Simulation summary

Measurements on BN (hexagonal (h-BN), P63/mmc) find a smallest direct gap of 6.45 eV (film, doped, 300 K, photocurrent excitation spectroscopy). GW (G0W0@LDA) gives w-boron nitride in P6₃mc, hexagonal a calculated minimum vertical band gap of 10.34 eV.
r²SCAN gives Rb₂HgCl₄ in I4/mmm, tetragonal an E_f of -1.63 eV/atom.
As measured, Pb (P63/mmc) has a volume of 29.31 Å³/atom (diffraction). PBEsol gives hcp Pb in P63/mmc a cell volume per atom of 29.9 Å3/atom.
EAM (force field) predicts that CuAl₅ in P4/mmm, tetragonal has a cell volume per atom of 15.9 Å3/atom.
r²SCAN+rVV10 gives Rb2Ge2Si2O7 in R-3m a ρ_calc of 3.84 g/cm^3, a decomposition energy ΔE_d (compound minus competing phases) of 26 meV atom⁻¹ and an energy of cohesion of 5.40 eV/atom.
r²SCAN+D4 gives mixed-valence perovskite CsAuBr₃ an average electron effective mass of 0.12 m_e.
PBEsol+DMFT at 600 K with U = 7 eV predicts that barium vanadium trisulfide (BaVS₃) in Cmc2₁, orthorhombic (u: 7.0, double counting: following, kelvin: 600) has a magnetic-ion share of the DMFT DOS at the gap edge where that share is smaller (0 if gapless or if a wide band sets the gap) of 0.0 %.
r²SCAN+U+rVV10 gives CsTiCl4 in Amm2 a ρ_calc of 2.88 g/cm^3 and a decomposition energy ΔE_d (compound minus competing phases) of 87 meV atom⁻¹.
r²SCAN gives NaLiTa2O4 in R3m an electronic dielectric constant of 7.08, a lowest optical phonon frequency at Γ of 44 cm⁻¹ and a highest zone-centre phonon wavenumber with the longitudinal-optical (LO) correction of 704 cm⁻¹.
PBEsol predicts that epsilon-titanium(II) hydride in I4/mmm, tetragonal has a 300 K electron mean free path of 7.275 nm.
r²SCAN, quasi-harmonic to first order predicts that strontium hydride chloride (SrHCl) in P4/nmm, tetragonal has a direction-averaged linear expansion coefficient α_L(300 K) computed with the r2SCAN functional of 21.2 ppm/K and a mode-averaged Grüneisen parameter at room temperature calculated with the r²SCAN functional of 1.65.
MACE-MPA-0 (machine-learned potential) predicts that GaBAsSb in R3m, rhombohedral (+2.4% (0001) biaxial strain) has a minimum optical phonon frequency ω_min at the Γ point (imaginary modes negative) of 71.72 cm⁻¹.
PBEsol predicts that Ge incorporated on the Ga sublattice (site 2 of 2) in ordered Ga₀.₅Al₀.₅N in P3m1, trigonal (1 of 8 replaced) has a calculated widest gap in the density of states around E_F of 2.390 eV and a calculated HOMO-LUMO energy gap ΔE_HL of 0.000 eV.
r²SCAN+U predicts that K2MnVBr6 in P21/c has a ρ_calc of 3.82 g/cm^3 and a decomposition energy ΔE_d (compound minus competing phases) of 29 meV atom⁻¹.
r²SCAN gives PtCoNiAl₃ in P4mm, tetragonal a bulk modulus K of 194 GPa.
PBE gives Rb₂CrF₆ in I4/mmm, tetragonal a ρ_calc of 3.35 g/cm^3 and an energy of cohesion of 4.15 eV/atom.